AsSe$_2$ (space group C2/m, monoclinic) by hybrid DFT (HSE06) -> calculated E$_g$^dir 1.58 eV, calculated SOC-corrected band gap 1.09 eV
α-SnSe (space group Pnma) by GW (G0W0@r2SCAN) -> calculated E$_g$^dir 1.55 eV, quasiparticle weight at the valence band maximum 0.77, spectral weight of the quasiparticle peak at the CBM 0.79, calculated SOC-corrected band gap 1.28 eV, calculated SOC-corrected minimum direct gap 1.53 eV [experimental value: smallest direct gap 1.2 eV (orthorhombic, 300 K), band gap 0.9 eV (orthorhombic)]
KDyMgCl6 (space group P-31c) by r2SCAN+rVV10 (remark: 4f levels left out) -> calculated E$_g$^dir 5.89 eV
NaHSe$_2$ (space group P1, triclinic) by DFT (r2SCAN) -> calculated E$_g$^dir 1.49 eV
Rb$_2$TeSe$_4$ (space group C2/m, monoclinic) by hybrid DFT (HSE06) -> calculated E$_g$^dir 1.79 eV
Ba$_2$ZnWO$_6$ (space group Fm-3m, cubic) by PBE0 -> calculated E$_g$^dir 5.40 eV
CsNa$_2$VSe$_4$ (space group I-42m, tetragonal) by hybrid DFT (HSE06) -> calculated E$_g$^dir 1.96 eV, calculated SOC-corrected band gap 1.90 eV
Li6BrCl5 (space group C2/m) by hybrid DFT (HSE06) -> calculated E$_g$^dir 7.25 eV, calculated SOC-corrected band gap 7.15 eV
TlAg$_2$CeBr$_6$ (space group R3, rhombohedral) by hybrid DFT (HSE06) -> calculated E$_g$^dir 3.59 eV
AsS$_5$Cl (space group P1, triclinic) by hybrid DFT (HSE06) -> calculated E$_g$^dir 3.20 eV, calculated SOC-corrected band gap 2.92 eV
C$_4$H$_8$ClN$_3$O (space group P2$_1$/c, monoclinic) by hybrid DFT (HSE06) -> calculated E$_g$^dir 5.40 eV, calculated SOC-corrected band gap 5.40 eV
GaTaF$_6$ (space group Ia-3, cubic) by hybrid DFT (HSE06) -> calculated E$_g$^dir 5.30 eV
NaYO$_2$ (space group R-3m, rhombohedral) by r2SCAN+rVV10 -> calculated E$_g$^dir 5.19 eV
KRaYB$_6$O$_{12}$ (space group R3, rhombohedral) by hybrid DFT (HSE06) -> calculated E$_g$^dir 6.95 eV, calculated SOC-corrected band gap 6.85 eV, calculated SOC-corrected minimum direct gap 6.95 eV
MgInGaTe$_4$ (space group I-4, tetragonal) by hybrid DFT (HSE06) -> calculated E$_g$^dir 1.45 eV
Sr$_5$N$_2$S$_2$ (space group C2/m, monoclinic) by r2SCAN+rVV10 -> calculated E$_g$^dir 1.17 eV
Ca2NiOsO6 (space group P21/c) by hybrid DFT (HSE06) -> calculated E$_g$^dir 1.03 eV [experimental value: band gap 0.33 eV (polycrystal, transport gap from activated four-probe dc conductivity)]
URb2Br4Cl2 (space group C2/m) by hybrid DFT (HSE06) -> calculated E$_g$^dir 3.00 eV
GePN3 (space group Cc) by DFT (r2SCAN) -> calculated E$_g$^dir 4.36 eV
HfAl$_8$C$_7$ (space group R-3m, rhombohedral) by DFT (r2SCAN) -> calculated E$_g$^dir 0.82 eV
zinc blende GaAs (space group F-43m, cubic) by HSEsol -> calculated E$_g$^dir 1.42 eV, ρ$_{calc}$ 5.39 g/cm3, signed distance to the hull of all other phases (positive above) -450 meV/atom [experimental value: band gap 1.42 eV (sphalerite, 298 K), density 5.32 g/cm³ (semi-insulating)]
Hf$_2$NiRuSb$_2$ (space group I-42d, tetragonal) by hybrid DFT (HSE06) -> calculated E$_g$^dir 1.10 eV, calculated SOC-corrected band gap 0.77 eV, calculated SOC-corrected minimum direct gap 1.10 eV
Bi$_3$InSe$_6$ (space group Cmc2$_1$, orthorhombic) by hybrid DFT (HSE06) -> calculated E$_g$^dir 1.57 eV, calculated SOC-corrected band gap 1.07 eV, calculated SOC-corrected minimum direct gap 1.13 eV [experimental value: Bi1.5In0.5Se3 (alloy, R-3m): band gap 0.6 eV (film, optical)]
USc2Tl3Se6 (space group C2/m) by hybrid DFT (HSE06) -> calculated E$_g$^dir 1.34 eV